DFT results

1. Sr3(BO3)2 (Pnnm): r2SCAN with spin–orbit coupling r2SCAN+SOC band gap 4.18 eV
2. K3BSe3 (C2/c): r2SCAN with spin–orbit coupling r2SCAN+SOC band gap 2.56 eV
3. Li2HfS3 (C2/m): r2SCAN with spin–orbit coupling r2SCAN+SOC band gap 2.02 eV
4. ordered Mg0.75Hg0.25Po (P-43m): r2SCAN with spin–orbit coupling r2SCAN+SOC band gap 0.00 eV
5. C14H15ClN2O (P-1): r2SCAN with spin–orbit coupling r2SCAN+SOC band gap 2.26 eV
6. Cs2AuIF8 (Immm): r2SCAN with spin–orbit coupling r2SCAN+SOC band gap 2.14 eV
7. TiP2S6 (Fdd2): r2SCAN with spin–orbit coupling r2SCAN+SOC band gap 1.64 eV
8. In3SbS6 (P21/m): r2SCAN with spin–orbit coupling r2SCAN+SOC band gap 1.83 eV
9. In3ZrCl7 (Cm): r2SCAN with spin–orbit coupling r2SCAN+SOC band gap 2.00 eV
10. foordite (SnNb2O6): r2SCAN with spin–orbit coupling r2SCAN+SOC band gap 1.92 eV [experimental value: band gap = 2.4 eV]
11. YbSi2O2N2 (P1): r2SCAN with spin–orbit coupling r2SCAN+SOC band gap 0.00 eV
12. Cu3InTiS4 (P21/m): r2SCAN with spin–orbit coupling r2SCAN+SOC band gap 1.36 eV